## Re2Ni3Si (P6_3/mmc)
r2SCAN meta-GGA results
magnetic moment: 0.0 μB per atom

## layered LiCoO2 (R-3m), at 5 GPa
r2SCAN meta-GGA results
electron effective mass: 1.64 electron masses

## body-centered cubic Mo
DFT (PBE) results
density of states within about 0.2 eV of the Fermi level: 0.623 states/eV per atom
mean Fermi velocity: 8.030 10⁵ m/s

## Ge5Si3 (P3m1), substitutional In on the Ge site (site 4 of 5), 1 out of 20
DFT (PBEsol) results
lattice constant a: 3.950 Å
lattice constant c: 13.05 Å
mean distance from the doped site to its 4 nearest neighbours: 2.550 Å
change in volume per atom: 1.256 %

## hexagonal-diamond Ge (P6_3/mmc), at p = 1.5 GPa
PET-OMAD-S (machine-learned potential) results
bulk modulus: 75 GPa
experimental value: Ge (Fd-3m): bulk modulus = 76 GPa (isotropic aggregate from single-crystal data)

## CsNaWS4 (I-4)
r²SCAN+rVV10 results
density: 3.60 g/cm³
energy above competing phases: 57 meV/atom
cohesive energy: 4.27 eV/atom

## Zr2VO5(PO4) (C2/m)
r2SCAN meta-GGA results
formation energy: -3.1 eV per atom

## MgZnSi2O6 (C2/c)
an optimally tuned hybrid (PBE-based) results
tuned share of exact exchange at short range: 35.2 %
spread of the Wannier function that it's tuned on: 0.82 Å²

## TaO(PO4) (C2/c)
DFT (PBEsol) results
volume: 13 Å³ per atom
experimental value: TaO(PO4) (P21/c): volume = 14.08 Å³/atom (diffraction)

## Sn2GeSiO8 (P-1)
r²SCAN+D3(BJ) results
formation energy: -2.1 eV per atom

## Rb5Tl2Pb2F11 (I4/mmm)
r2SCAN meta-GGA results
formation energy: -2.5 eV per atom

## γ-MgAgSb
r2SCAN meta-GGA results
density: 5.71 g/cm³
energy above competing phases: 35 meV/atom
cohesive energy: 2.63 eV/atom

## Ag2SnBr6 (P-31m)
r²SCAN+rVV10 results
formation energy: -0.6 eV per atom

## KZnAs (P6_3/mmc), uniaxial strain ∥ [0001]: +1%
DFT (PBEsol) results
lowest optical phonon at the zone centre (negative if imaginary): 42.94 cm⁻¹
mean lattice thermal conductivity at 300 K: 2.955 W/(m K)
lattice thermal conductivity across the c axis at 300 K: 3.918 W/(m K)
lattice thermal conductivity along the c axis at 300 K: 1.030 W/(m K)
mean lattice thermal conductivity at 300 K with a single isotope of each element: 2.989 W/(m K)

## GaSe with Cd impurities at 10^16.6 cm⁻³, grown at 700 °C under conditions corresponding to 0.9 on a scale from anion-poor (0) to anion-rich (1)
HSE06 defect energies in mass-action equilibrium results
log10 of the holes per cm³: 15.55
log10 of the compensating charge per cm³: 13.77

## Li4IrH3 (R-3m)
r2SCAN meta-GGA results
formation energy: -0.4 eV per atom

## IrPd (P4/mmm)
LDA (VWN) results
remark: doubtful: it includes the strain energy of another functional's geometry
energy of mixing from Pd and Ir in the Fm-3m structure: 168.5 meV/atom

## YCo5 (P6/mmm)
DFT (PBE) results
largest atomic moment: 1.59 μB
magnetisation: 1.00 T
size of the spin polarisation at Fermi level: 80 %
lead of parallel spins over the best other order: 69 meV per magnetic atom
experimental value: ordered moment = 1.72 μB (CaCu5 type, for Co, 3g site, neutron diffraction), saturation magnetisation = 1.06 T (CaCu5 type, 298 K)

## MgCu2-type TbAl2
BEEF-vdW results
density: 5.80 g/cm³
states at Fermi level: 0.80 per eV per atom
experimental value: density = 5.807 g/cm³ (X-ray density)

## Co3Ni2Zn (C2/m), double counting: fixed, kelvin: 600
PBEsol+DMFT at 600 K with a fixed double counting results
magnetic ions' share of the states at the poorer edge of the gap by DMFT, taken as 0 if there is no gap or a wide band sets it: 0.0 %

## orthorhombic K3SbS4, gap: HSE06
the Bethe-Salpeter equation (on r²SCAN's bands, from HSE06's gap) results
photon energy of the first bright exciton (counted from HSE06's gap): 2.73 eV

## L12 YAl3
DFT (PBEsol) results
mean Fermi velocity: 7.886 10⁵ m/s
shear modulus (Hill average): 65.41 GPa
Young's modulus (Hill average): 154.6 GPa
elastic constant C11: 164.5 GPa
elastic constant C12: 39.13 GPa
elastic constant C44: 67.28 GPa

## NaCu2Ti2Te4 (R3m), nonmagnetic calculation
r2SCAN meta-GGA results
density: 6.02 g/cm³
cohesive energy: 3.50 eV/atom
states at Fermi level: 0.75 per eV per atom

## Li3PO2F4 (P-42_1m)
HSE06 hybrid DFT results
theoretical least direct gap: 8.11 eV
density: 2.14 g/cm³
energy above competing phases: 9 meV/atom